formula, space group, system, functional, remark, result, experimental value
β-V2O5, -, -, r2SCAN+rVV10, -, "r2SCAN BTE 4ph share of heat-carrying phonon scattering at room temperature 8 %; κ_lat along the highest-conductivity axis (T = 300 K, r2SCAN+rVV10) 11.7 W/(m·K)", -
HfSnO3 (hafnium tin oxide), Pnma, -, r²SCAN, -, calculated density 8.08 g/cm^3; decomposition energy ΔE_d (compound minus competing phases) 191 meV/atom; atomisation energy per atom 6.28 eV per atom, -
Co8H (cobalt hydride), P-3m1, -, r²SCAN, -, maximum on-site magnetic moment 1.99 μB; saturation magnetization 1.90 T; magnitude of the spin polarization at the Fermi level 59 %; ferromagnetic stabilization energy relative to the lowest competing magnetic order 19 meV per magnetic atom, -
GaAlN2, P3m1, +1.2% biaxial strain in the (0001) plane, r2SCAN+D3(BJ), -, average electron effective mass 0.24 m_0, -
layered hexagonal AlN, P63/mmc, "(10-10) surface, 17.2 Å film", PET-OMat-S+D3(BJ) (machine-learned potential), -, surface energy σ 2.33 J/m², -
omega-phase Ti, -, -, EAM (force field), without LO-TO splitting, top zone-centre optical mode 285 cm-1, -
cubic BAs, F-43m, -, PBE+D3, -, V/N 13.7 Å^3/atom, volume 13.63 Å³/atom (diffraction)
HfSiC2, P-4m2, -, PBEsol, -, frequency of the lowest Γ-point optical mode (negative values denote imaginary frequencies) 211.7 cm-1, -
LaF3 (lanthanum fluoride), P63/mmc, -, HSE06, -, theoretical energy band gap 9.46 eV, LaF3 (P-3c1): band gap 9.7 eV
CrTeI, Imma, -, r2SCAN+rVV10, -, calculated density 5.83 g/cm^3; atomisation energy per atom 3.03 eV per atom; D(E_F) 0.348 per eV per atom, -
rock-salt CaS, Fm-3m, at 2 GPa, PBEsol+D3, -, V/N 21.3 Å^3/atom, CaS (Fm-3m) at ambient pressure: volume 23.03 Å³/atom (diffraction)
ordered PbS0.5Se0.5, R-3m, "(11-20) surface, slab thickness = 8.6 Å", LDA, -, surface ionization potential 4.82 eV, -
MgSnS2 (magnesium tin sulfide), I41/amd, -, r²SCAN, -, ion-clamped dielectric constant 16.38, -
Cs-Hg compound CsHg, P-1, -, PBE, -, calculated density 5.25 g/cm^3; decomposition energy ΔE_d (compound minus competing phases) -36 meV/atom; atomisation energy per atom 0.69 eV per atom; D(E_F) 0.65 per eV per atom, "density 5.91 g/cm³ (KHg type, triclinic)"
MgCr2B6 (magnesium chromium boride), Immm, -, r²SCAN, -, V/N 8.8 Å^3/atom, -
V7N8, Fm-3m, -, "the learned potential PET-OMATPES, at its own relaxed structure and not DFT's", -, mean atomic volume of the MLFF-optimized structure 8.92 Å^3/atom; formation energy ΔE_f with structures relaxed and evaluated by a machine-learned interatomic potential -1.104 eV per atom; MLIP energy above competing phases (MLIP-relaxed structures) 132 meV/atom, -